First-principles data

## Sr6LiMgIn4 in C2/m
r²SCAN results
calculated band gap: 0.00 eV

## KTlTcF6 in P-31c
r²SCAN results
calculated band gap: 2.80 eV

## Cd2Zn3SSe4 in R3m
HSE06 results
calculated band gap: 1.82 eV

## FePSe in P21/c
HSE06 results
calculated band gap: 2.08 eV

## K2ReH9 in P-62m, on the r2SCAN structure
G0W0 from r2SCAN results
calculated band gap: 7.94 eV

## C15H14FNO2 in C2
r2SCAN+rVV10 results
calculated band gap: 2.73 eV

## Ga2Al4AsBi5 in P3m1, on the lattice of Ga2Al4AsSb5
WC results
calculated band gap: 0.00 eV

## KCdMnCl5 in C2/c
HSE06 results
calculated band gap: 4.59 eV

## SrCaZnP2 in Cmc21
HSE03 results
calculated band gap: 1.42 eV

## LaGdIn6 in P4/mmm
r²SCAN results
calculated band gap: 0.00 eV

## Y3Pd5 in P-62m
r2SCAN+rVV10 results
calculated band gap: 0.00 eV

## FeSn2(CN)6 in P-3
HSE06 results
calculated band gap: 4.75 eV

## HgBr2 in R-3m
HSE06 results
calculated band gap: 2.63 eV
measured: HgBr2 (Cmc21): band gap 3.3 eV

## AuGe2Se2 in C2/m
HSE06 results
calculated band gap: 0.00 eV

## Pd2Se3 in R-3m, on the lattice of Pd2Te3
HSE06 results
calculated band gap: 0.00 eV

## BaMg2P2 in P-3m1
N12 results
calculated band gap: 1.19 eV

## MgNb3O8 in P1
HSE06 results
calculated band gap: 0.73 eV

## sigma-Ta2Al in P42/mnm
HSE06 results
calculated band gap: 0.00 eV
measured: band gap 0 eV (metallic, no gap)

## Ba2SrCaCu in P4/mmm, on the lattice of Ba2SrCaAg
HSE06 results
calculated band gap: 0.00 eV

## CdTiO3 in I4/mcm
HSE06 results
calculated band gap: 3.25 eV
measured: CdTiO3 (Pnma): band gap 2.8 eV (powder, diffuse reflectance)

## Cs2Cu2ZrTe4 in P2, C222 order with 50% unlike pairs
r²SCAN results
calculated band gap: 1.00 eV

## Rb2LiRuBr6 in C2/m
r2SCAN+rVV10 results
calculated band gap: 0.56 eV

## BaLa2O4 in Fd-3m
HSE06 results
calculated band gap: 4.84 eV

## ilmenite-type TiSnO3
HSE06+D3 results
calculated band gap: 1.72 eV
measured: band gap 1.82 eV (powder, diffuse reflectance)